{"compound": "Sr₃Cs₂Ge₂Si₆", "space_group": "#166", "method": "r²SCAN", "magnetic moment [Bohr magnetons per atom]": 0.00}
{"compound": "LiScS₂ (lithium scandium sulfide)", "space_group": "#166", "method": "PW91", "calculated minimum direct energy gap [eV]": 2.409}
{"compound": "Al₂InPAs₂", "space_group": "#119", "method": "GFN1-xTB (tight binding)", "remark": "without LO-TO splitting", "highest optical phonon frequency at Γ [cm^-1]": 396}
{"compound": "NbSe2Cl2", "space_group": "P-1", "method": "HSE06+D3", "enthalpy of formation [eV atom⁻¹]": -1.08}
{"compound": "BeCoO₂ (beryllium cobalt oxide)", "space_group": "#33", "method": "r2SCAN+U", "largest atom-resolved magnetic moment [Bohr magnetons]": 2.46, "Js [T]": 0.00, "energy gain of the FM state over the most stable alternative spin configuration [meV per magnetic atom]": -45}
{"compound": "WSSe", "space_group": "#8", "method": "r2SCAN+D3(BJ)", "average interlayer spacing [Å]": 6.400}
{"compound": "CsMnFeN₂ (cesium manganese iron nitride)", "space_group": "#67", "method": "r²SCAN", "magnetic moment [Bohr magnetons per atom]": 0.00}
{"compound": "Be₂ThF₈ (beryllium thorium fluoride)", "space_group": "#119", "method": "HSE", "calculated energy gap [eV]": 9.65}
{"compound": "SrBi intermetallic", "space_group": "#194", "method": "r²SCAN", "minimum ħω_p over polarizations [eV]": 1.20, "integrated solar absorptance A_sol of an optically flat surface [%]": 57, "localized surface plasmon resonance quality factor −ε1/ε2 at 555 nm": 0.00, "reflectance (555 nm) [%]": 38, "polarization-dependent reflectance difference (555 nm) [points]": 29}
{"compound": "hexagonal ZnTe", "space_group": "#186", "system": "at 1.5 GPa", "method": "GGA-PBEsol", "change in cell volume [%]": -2.762}
{"compound": "orthorhombic PdTi martensite", "system": "ε = +4.5% along [010], all other strain components zero", "method": "r²SCAN", "mean density of states in a window of roughly ±0.2 eV centred on EF [states/eV per atom]": 1.215, "mean magnitude of the group velocity on the Fermi surface [10⁵ m/s]": 2.730, "energy difference ΔE with respect to the unstrained lattice [meV per atom]": 23.45, "uniaxial stress (tension positive) [GPa]": 9.762}
{"compound": "ordered CsI₀.₅Cl₀.₅", "space_group": "#166", "method": "r2SCAN+rVV10", "magnetic moment [Bohr magnetons per atom]": 0.00}
{"compound": "BaGe₂ (barium germanide)", "space_group": "#164", "method": "linear response in PBEsol", "dimensionless e-ph coupling constant": 0.18}
{"compound": "2H-SiC", "space_group": "#186", "system": "(0001) in-plane biaxial strain of +1.5%, no out-of-plane cell relaxation", "method": "DFT-LDA", "lowest optical phonon frequency at Γ (imaginary shown as negative) [cm^-1]": 261.8}
{"compound": "GeF₂", "space_group": "#19", "experimental value": "volume 16.73 Å³/atom (diffraction)", "method": "r²SCAN", "volume [Å3/atom]": 16.3}
{"compound": "FeCo₃N (iron cobalt nitride)", "space_group": "#221", "method": "r²SCAN", "largest atom-resolved magnetic moment [Bohr magnetons]": 3.29, "Js [T]": 1.81, "unsigned degree of spin polarisation at EF [%]": 80}